Computed values

## Cr2Ta2C3 (R-3m)
r²SCAN results
enthalpy of formation: -0.37 eV per atom

## RuK4O5 (C2)
r²SCAN results
enthalpy of formation: -1.48 eV per atom

## In2Te3 (indium(III) telluride) (Imm2)
rVV10 results
enthalpy of formation: -0.27 eV per atom
experiment: In2Te3 (F-43m): formation enthalpy -191.7 kJ/mol, or -0.3974 eV/atom

## ordered InSe0.5S0.5 (P2/m), 1/1 superlattice
SevenNet-l3i5 (machine-learned potential) results
remark: doubtful: it relaxed to a cell whose proportions differ from the given one's by over 8%
enthalpy of formation: -0.49 eV per atom

## ZnCd2S2Te (P3m1)
LDA results
remark: doubtful: it includes the strain energy of another functional's geometry
enthalpy of formation: -0.49 eV per atom

## TcUC2 (Pnma)
r²SCAN results
enthalpy of formation: -0.27 eV per atom

## Hf29MnN40 (Cm)
r²SCAN results
enthalpy of formation: -1.78 eV per atom

## GdNa3Br6 (P21/c)
r2SCAN+rVV10 results
enthalpy of formation: -1.91 eV per atom

## SrMg5Ge2 (Immm)
r²SCAN results
enthalpy of formation: -0.33 eV per atom

## AgInS2 (Pna21)
HSE results
enthalpy of formation: -0.56 eV per atom

## CdAgO2 (C2/m)
r²SCAN results
enthalpy of formation: -0.70 eV per atom

## half-Heusler lithium zinc nitride
HSE results
enthalpy of formation: -0.30 eV per atom
experiment: formation enthalpy -137 kJ/mol (powder, high-temperature oxide melt drop solution calorimetry)